DFT results

Crystal & Symmetry & measured & Method & Remark & Result \\
\hline
K$_2$HgNiF$_6$ & Fm-3m, #225 & - & r²SCAN & - & site magnetic moment (max.) 1.67 Bohr magnetons; saturation magnetic polarisation J$_s$ 0.00 T; ferromagnetic stabilization energy relative to the lowest competing magnetic order -20 meV per magnetic atom \\
Fe$_4$As$_3$P & Pm, #6 & - & r²SCAN & - & site magnetic moment (max.) 1.84 Bohr magnetons; saturation magnetic polarisation J$_s$ 0.00 T; absolute value of the spin polarization at E$_F$ 11 %; ferromagnetic stabilization energy relative to the lowest competing magnetic order -144 meV per magnetic atom \\
Ba$_2$Mn$_3$FeGe$_4$ & P4$_2$/nnm, #134 & - & r²SCAN & - & site magnetic moment (max.) 3.93 Bohr magnetons; saturation magnetic polarisation J$_s$ 0.00 T; absolute value of the spin polarization at E$_F$ 0.0 %; ferromagnetic stabilization energy relative to the lowest competing magnetic order -102 meV per magnetic atom \\
Ti$_3$Rh & Pm-3n, #223 & - & r²SCAN & the magnetic order is undecided & site magnetic moment (max.) 0.37 Bohr magnetons; saturation magnetic polarisation J$_s$ 0.08 T; absolute value of the spin polarization at E$_F$ 4 %; ferromagnetic stabilization energy relative to the lowest competing magnetic order -2.6 meV per magnetic atom \\
NiCr$_2$Se$_2$S$_2$ & C2/m, #12 & - & r²SCAN & - & site magnetic moment (max.) 2.81 Bohr magnetons; saturation magnetic polarisation J$_s$ 0.00 T; ferromagnetic stabilization energy relative to the lowest competing magnetic order -19 meV per magnetic atom \\
GaCrSe3 & Pnma & - & GGA-PBE & - & site magnetic moment (max.) 2.82 Bohr magnetons; saturation magnetic polarisation J$_s$ 0.00 T; ferromagnetic stabilization energy relative to the lowest competing magnetic order -8 meV per magnetic atom \\
CaFe$_2$SnO$_6$ & C2/c, #15 & - & r²SCAN & - & site magnetic moment (max.) 3.54 Bohr magnetons; saturation magnetic polarisation J$_s$ 0.00 T; ferromagnetic stabilization energy relative to the lowest competing magnetic order -279 meV per magnetic atom \\
MnO2 & Pbcn & MnO2 (rutile, P42/mnm): ordered moment = 2.34 μB (for Mn, neutron scattering) & r²SCAN+U & - & site magnetic moment (max.) 2.51 Bohr magnetons; saturation magnetic polarisation J$_s$ 0.00 T; ferromagnetic stabilization energy relative to the lowest competing magnetic order -13 meV per magnetic atom \\
UPd2Ge2 & I4/mmm & ordered moment = 2 μB (ThCr2Si2 type, for U) & r²SCAN+rVV10 & - & site magnetic moment (max.) 2.52 Bohr magnetons; saturation magnetic polarisation J$_s$ 0.00 T; absolute value of the spin polarization at E$_F$ 0.0 %; ferromagnetic stabilization energy relative to the lowest competing magnetic order -56 meV per magnetic atom \\
Cs2MnTe3O12 & R-3m & - & r²SCAN & - & site magnetic moment (max.) 2.47 Bohr magnetons; saturation magnetic polarisation J$_s$ 0.00 T; ferromagnetic stabilization energy relative to the lowest competing magnetic order -1 meV per magnetic atom \\
LiNiF$_4$ & C2/m, #12 & - & r²SCAN+U & - & site magnetic moment (max.) 0.94 Bohr magnetons; saturation magnetic polarisation J$_s$ 0.00 T; ferromagnetic stabilization energy relative to the lowest competing magnetic order -4 meV per magnetic atom \\
double perovskite Sr$_2$GdRuO$_6$ & - & - & r²SCAN & - & site magnetic moment (max.) 6.82 Bohr magnetons; saturation magnetic polarisation J$_s$ 0.00 T; ferromagnetic stabilization energy relative to the lowest competing magnetic order -35 meV per magnetic atom \\
Tl$_2$CuNiCl$_6$ & P4/mmm, #123 & - & r²SCAN & - & site magnetic moment (max.) 1.46 Bohr magnetons; saturation magnetic polarisation J$_s$ 0.00 T; absolute value of the spin polarization at E$_F$ 0.0 %; ferromagnetic stabilization energy relative to the lowest competing magnetic order -73 meV per magnetic atom \\
Li$_2$CoSiO$_4$ & I-4, #82 & - & r²SCAN+U & - & site magnetic moment (max.) 2.49 Bohr magnetons; saturation magnetic polarisation J$_s$ 0.00 T; ferromagnetic stabilization energy relative to the lowest competing magnetic order -1 meV per magnetic atom \\
BaCr$_2$O$_4$ & Fd-3m, #227 & - & r²SCAN+U & - & site magnetic moment (max.) 2.54 Bohr magnetons; saturation magnetic polarisation J$_s$ 0.75 T; ferromagnetic stabilization energy relative to the lowest competing magnetic order 11 meV per magnetic atom \\
K2RuTaO6 & P4/mmm & - & HSE & - & site magnetic moment (max.) 1.47 Bohr magnetons; saturation magnetic polarisation J$_s$ 0.00 T \\
NpIrPtGaSi & P4/nmm & - & r²SCAN & - & site magnetic moment (max.) 3.69 Bohr magnetons; saturation magnetic polarisation J$_s$ 0.00 T; absolute value of the spin polarization at E$_F$ 0.0 %; ferromagnetic stabilization energy relative to the lowest competing magnetic order -5 meV per magnetic atom \\
Gd$_6$Co$_2$Sn & Immm, #71 & - & GGA-PBE & - & site magnetic moment (max.) 7.02 Bohr magnetons; saturation magnetic polarisation J$_s$ 2.15 T; absolute value of the spin polarization at E$_F$ 16 % \\
Tl$_3$Mn$_3$O$_3$(BO$_3$)$_2$ & P321, #150 & - & r²SCAN & - & site magnetic moment (max.) 3.14 Bohr magnetons; saturation magnetic polarisation J$_s$ 0.20 T; ferromagnetic stabilization energy relative to the lowest competing magnetic order -66 meV per magnetic atom \\
Ba$_3$MgRe$_2$O$_9$ & P-3m1, #164 & - & r²SCAN & - & site magnetic moment (max.) 0.69 Bohr magnetons; saturation magnetic polarisation J$_s$ 0.00 T; ferromagnetic stabilization energy relative to the lowest competing magnetic order -67 meV per magnetic atom \\
MgMn$_4$Se$_5$ & P6$_3$/mmc, #194 & - & r²SCAN+rVV10 & - & site magnetic moment (max.) 4.37 Bohr magnetons; saturation magnetic polarisation J$_s$ 0.00 T; ferromagnetic stabilization energy relative to the lowest competing magnetic order -144 meV per magnetic atom \\
KMnCr$_2$Te$_3$ & Pm, #6 & - & GGA-PBE & - & site magnetic moment (max.) 1.71 Bohr magnetons; saturation magnetic polarisation J$_s$ 0.00 T \\
KCr$_2$F$_6$ & P2$_1$/c, #14 & - & HSE & - & site magnetic moment (max.) 3.11 Bohr magnetons; saturation magnetic polarisation J$_s$ 0.00 T; ferromagnetic stabilization energy relative to the lowest competing magnetic order -4 meV per magnetic atom \\
Gd$_2$VO$_4$(AsO$_4$) & I-4m2, #119 & - & r²SCAN & the magnetic order is undecided & site magnetic moment (max.) 6.88 Bohr magnetons; saturation magnetic polarisation J$_s$ 0.00 T; ferromagnetic stabilization energy relative to the lowest competing magnetic order -1 meV per magnetic atom \\